First-principles data

r²SCAN predicts that MgGaCrS4 in Imma has a band centre from the valence band top (filled shells, S 3p) of -2.38 eV.

r²SCAN gives MnMg$_{4}$N$_{4}$ in P-1, No. 2 a bulk modulus of 133 GPa.

r²SCAN gives ThH2S3O12 in P-1 an electron density of states mass of 25 m_e, an effective density of conduction states at 300 K of 3.2e+21 per cm³, a distance to the next conduction band of 0.00 eV, a hole mass of 20 m_e, a hole density of states mass of 15 m_e and an effective density of valence states at 300 K of 1.5e+21 per cm³.

r²SCAN predicts that InZn$_{5}$La$_{6}$ in Cmmm, No. 65 has a shear modulus of 22.6 GPa, a Young's modulus of 58.6 GPa, a Poisson ratio of 0.30, a density of 6.47 g/cm³, a hydrostatic bulk modulus of 47.8 GPa and a universal anisotropy index of 1.5.

HSE06 predicts that NbBiO$_{4}$ in Pnna, No. 52 has a computed least direct gap of 4.53 eV, a computed band gap with spin-orbit coupling of 4.17 eV, a density of 7.24 g/cm³ and an energy above competing phases of -37 meV/atom. Experimentally, it has a band gap of 3.08 eV (powder, diffuse reflectance). Experimentally, NbBiO4 (P-1) has a band gap of 3.36 eV (powder, diffuse reflectance). Experimentally, NbBiO4 (phase not stated) has a density of 7.297 g/cm³ (from XRD lattice parameters).

r2SCAN+rVV10 gives Ga(100) grown on GeS(100) (remark: this method failed a lab check: work of separation) a work of separation of 0.55 J/m².

r2SCAN+rVV10 with HSE06 band edges gives HfSiS(001)/Sc$_{2}$O$_{3}$(100) (remark: this method failed a lab check: a barrier's change between two metals on one substrate) an electron barrier of 2.02 eV and a hole barrier of 3.66 eV.

r2SCAN and r2SCAN+rVV10 predicts that C$_{12}$H$_{6}$N$_{2}$O$_{4}$Pb in Pmn2$_{1}$, No. 31 (remark: signs depend on the cell's orientation) has an ions' part of the Pockels coefficient (r33) of -6.50 pm/V, an ions' part of the Pockels coefficient (r23) of 4.28 pm/V, an ions' part of the Pockels coefficient (r42) of 1.80 pm/V, an ions' part of the Pockels coefficient (r13) of 1.45 pm/V and an ions' part of the Pockels coefficient (r51) of 0.97 pm/V.

r2SCAN with HSE06 band edges predicts that Sn replacing Bi ($\mathrm{Sn_{Bi}}$) in BiCsF$_{6}$ in R-3, No. 148 (at the defect's most favorable μ limit) (remark: further charges may be stable) has a formation energy with Fermi level in mid gap of 0.96 eV.

r2SCAN+U predicts that MoP$_{2}$O$_{7}$ in P2$_{1}$/c, No. 14 has a magnetic moment of 0.00 μB/atom.

mBEEF gives Ni$_{4}$Au$_{3}$ in C2/m, No. 12 a density of states within about 0.2 eV of the Fermi level of 0.758 states/eV per atom, a spin polarisation near the Fermi level of -65.09 % and a largest spin moment on one atom of 0.857 μB.

r²SCAN predicts that Cr$_{2}$CdS$_{4}$ thiospinel has an other spins edge below the valence band top of 0.12 eV and an other spins edge above the conduction band bottom of 0.26 eV.

r2SCAN+rVV10 gives a-(SiO$_{2}$)$_{0.83}$(P$_{2}$O$_{5}$)$_{0.17}$ (remark: a learned potential made the glass; this method failed its lab check; its conductivities tend to be low) a Allen-Feldman thermal conductivity (100 K) of 0.384 W/(m K), a Allen-Feldman thermal conductivity (150 K) of 0.535 W/(m K), a Allen-Feldman thermal conductivity (200 K) of 0.643 W/(m K), a Allen-Feldman thermal conductivity (250 K) of 0.722 W/(m K), a Allen-Feldman thermal conductivity (400 K) of 0.868 W/(m K) and a Allen-Feldman thermal conductivity (500 K) of 0.923 W/(m K).

r²SCAN gives AlV$_{2}$C MAX phase in P6$_{3}$/mmc, No. 194 a highest mode slope of 3.7 cm-1/GPa, a highest mode Gruneisen parameter of 0.98, a least Gruneisen parameter of modes from 50 cm-1 of 0.98 and a bulk modulus of 187 GPa. Experimentally, it has a bulk modulus of 201 GPa (MAX phase).

r²SCAN gives ThP2 in Pnma a shear modulus of 58 GPa and a Young's modulus of 147 GPa.

r²SCAN gives Ir$_{2}$V$_{3}$Nb$_{3}$ in R32, No. 155 a bulk modulus of 241 GPa.

r²SCAN gives ZnRhYGe$_{2}$ in I-4m2, No. 119 a quadrupole coupling size (Zn) of 3.39 MHz, a highest NQR line (Zn) of 1.02 MHz, a field gradient Vzz (Ge) of 5.48 ×10²¹ V/m², a field gradient's asymmetry (Ge) of 0.46, a quadrupole coupling size (Ge) of 26.0 MHz and a highest NQR line (Ge) of 4.25 MHz.

r²SCAN gives the Al–H complex ($\mathrm{Al_{Si}}$–$\mathrm{H_{i}}$) in zinc blende SiC a binding energy (positive if they attract) (Al_Si(-1) + H_i(+1) → Al_Si–H_i(0)) of 1.18 eV.

r²SCAN gives CdK$_{4}$Cs$_{2}$P$_{2}$Te in R-3m, No. 166 a volume of 43.5 Å³/atom.

r²SCAN predicts that InZr$_{3}$N in P4/mbm, No. 127 has a mean interband ε2 from 800 to 2500 nm of 29.

PET-OMAD-S (machine-learned potential) gives Y$_{4}$CTe$_{2}$ in C2/m, No. 12 a formation energy of -0.98 eV/atom.

MACE-MPA-0 (a learned potential that was trained on PBE), at its own relaxed structure and not DFT's predicts that HoAu3 in Pmmn has a volume of 20.0 Å³/atom. In experiments on it, the volume is 19.13 Å³/atom (diffraction).

r²SCAN predicts that Ti4N in Cmmm (remark: elastically unstable) has an elastic constant (C11) of 218 GPa, an elastic constant (C12) of 124 GPa, an elastic constant (C13) of 95.2 GPa, an elastic constant (C22) of 289 GPa, an elastic constant (C23) of 58.3 GPa and an elastic constant (C33) of 285 GPa.

r2SCAN+rVV10 predicts that the Mössbauer hyperfine parameters of 237Np in NpRbCsS$_{3}$ in C2/c, No. 15 has an isomer shift against NpAl2 (Np) of -8 mm/s.